Calculated properties

Crystal, Symmetry, System, Theory, Remark, Result, measured
tetragonal ZrO2(101)/Y3TaO7(110) interface, -, -, r²SCAN+rVV10 with HSE06 band edges, -, valence-band edge of ZrO2 above that of Y3TaO7 -0.567 eV; conduction-band edge of ZrO2 above that of Y3TaO7 0.0599 eV, -
magnesium cadmium zinc sulfide Mg2CdZnS4, Pmn2_1, -, r²SCAN+rVV10, -, net spin moment 0.00 Bohr magnetons per atom, -
scandium zirconium titanium nitride Sc3Zr2TiN6, C2/m, -, DFT-r2SCAN, -, worst-axis ρ_0λ 14.2 ×10⁻¹⁶ Ω m², -
magnesium mercury beryllium telluride MgHg2Be2Te5, R3m, -, DFT-PBEsol, -, theoretical band-gap energy 0.59 eV, -
MoNi9Zn2, P4/mmm, -, DFT-r2SCAN, -, "RMS Fermi velocity v_F,rms 2.33 10⁵ m/s; plasma energy along the a direction 2.93 eV; ħω_p,b 2.93 eV; unscreened plasma frequency along c 1.11 eV", -
palladium silver phosphide Pd5AgP, P4/mmm, -, DFT-r2SCAN, -, EFG V_zz (Ag) 0.66 ×10²¹ V/m²; Ag quadrupolar asymmetry parameter η_Q 0.00; EFG V_zz (P) 0.46 ×10²¹ V/m²; P quadrupolar asymmetry parameter η_Q 0.00, -
Rh-Ir compound RhIr5, P4/mmm, -, DFT-r2SCAN, -, 4d-projected local density of states at the Fermi level per eV per rhodium atom 0.97; 5d-projected local density of states at the Fermi level per eV per iridium atom 0.84, -
kesterite-type Cu2ZnSnSe4, -, 1.5 GPa, DFT-r2SCAN, without LO-TO splitting, highest optical phonon frequency at Γ 232 cm-1, "Cu2ZnSnSe4 (I-4) at ambient pressure: highest zone-centre phonon = 236 cm⁻¹ (powder, Raman)"
Rb6Te2O9, C2/c, -, DFT-r2SCAN, -, ε(0) 7.5, -
Ag2GeS3, Cmc2_1, -, DFT-HSE06, -, theoretical band-gap energy 1.64 eV, band gap = 1.98 eV (optical absorption edge)
Ca-Ni-Cu-Ga compound Ca2NiCuGa, Imm2, -, DFT-r2SCAN, -, modulus of elasticity in shear 28.7 GPa; Young's modulus E 73.8 GPa; lateral contraction ratio ν 0.29; calculated density 4.54 g/cm³; bulk modulus 56.3 GPa; universal anisotropy index (5G_V/G_R + K_V/K_R − 6) 0.60, -
In4As3Se, I-42m, -, r²SCAN+rVV10, -, Fermi-level density of states 0.27 per eV per atom, -
C4H2N3O4Rb, P21/c, -, r²SCAN+rVV10, -, theoretical band-gap energy 3.84 eV, -
NaBiTe2, R3m, on the lattice of InBiTe2, mTASK, -, theoretical band-gap energy 2.03 eV, -
scandium ruthenium gallium germanide Sc3RuGa3Ge2, P-62m, -, DFT-r2SCAN, -, B_0 109 GPa, -
Mn2GeCl6, C2/m, -, DFT-HSE06, -, size of the largest magnetic moment inside any manganese atomic sphere 4.48 Bohr magnetons, -